{"compound": "Sr2MgNi3Ge4", "space_group": "P-4m2", "method": "r2SCAN", "bulk modulus K [GPa]": 84}
{"compound": "PdH", "space_group": "Pbam", "experimental value": "PdH (Fm-3m): bulk modulus = 159 GPa (X-ray diffraction to 100 GPa)", "method": "r2SCAN", "bulk modulus K [GPa]": 154}
{"compound": "Tl2ZnF4", "space_group": "I4/mmm", "method": "PBEsol", "bulk modulus K [GPa]": 47}
{"compound": "ordered MgGa4.5Al0.5", "space_group": "P4/mmm", "method": "r2SCAN", "bulk modulus K [GPa]": 60}
{"compound": "La3RuIn", "space_group": "P63/mmc", "method": "r2SCAN", "bulk modulus K [GPa]": 43}
{"compound": "MgLaPt2Al2", "space_group": "P-3m1", "method": "HSE06", "bulk modulus K [GPa]": 101}
{"compound": "LaNi4In", "space_group": "Cmmm", "method": "r2SCAN", "bulk modulus K [GPa]": 128}
{"compound": "Ba2Pd3", "space_group": "R-3m", "method": "MACE-MPA-0 (machine-learned potential)", "bulk modulus K [GPa]": 37}